formula & space group & case & theory & theoretical energy gap [eV] & observed \\
\hline
tetragonal MoPd8 & I4/mmm, no. 139 & - & DFT-r2SCAN & 0.0 & - \\
monoclinic NaMoSbO5 & P21/c, no. 14 & - & DFT-HSE06 & 4.4 & - \\
orthorhombic SrHgS2 & Pnma, no. 62 & - & DFT-HSE06 & 3.1 & - \\
K2CuVSe2S2 & Fdd2 & - & DFT-HSE06 & 1.6 & - \\
orthorhombic NbNi2B2 & Cmc21, no. 36 & - & DFT-r2SCAN & 0.0 & - \\
spinel CoCr2O4 & Fd-3m & - & DFT-HSE06 & 3.9 & band gap = 2.5 eV (single crystal, 10 K, optical conductivity onset from reflectivity) \\
ZrSSe & P3m1 & at 1.5 GPa & PBE0 & 1.8 & ZrSSe (P-3m1): band gap = 1.46 eV (single crystal, n-type, approximate) \\
cubic BaPt4Zn & F-43m, no. 216 & - & DFT-HSE06 & 0.0 & - \\
cubic Na3NbSe4 & I-43m, no. 217 & (0 0 1) facet, slab thickness = 14.7 Å & AM05 & 1.4 & - \\
monoclinic C10H8N6 & P21, no. 4 & - & r2SCAN+D3(BJ) & 4.0 & - \\
monoclinic NbVC & C2/m, no. 12 & - & HISS & 0.0 & - \\
orthorhombic Ca3Ir2Si3 & Cmcm, no. 63 & - & DFT-HSE06 & 0.0 & - \\
orthorhombic Ta2NiS5 & Cmcm, no. 63 & - & DFT-HSE06 & 0.4 & optical gap = 0.27 eV (for direct transitions, at an unstated temperature, by infrared spectroscopy, on a single crystal) \\
orthorhombic ZnAl2S4 & Cmc21, no. 36 & - & DFT-r2SCAN & 2.6 & ZnAl2S4 (layered hexagonal): band gap = 4.36 eV \\
tetragonal Y3RuZn2 & P4/mmm, no. 123 & - & PBEsol+DMFT & 0.0 & - \\
hexagonal Sc3Mg3Pd2Pt & P-62m, no. 189 & - & DFT-r2SCAN & 0.0 & - \\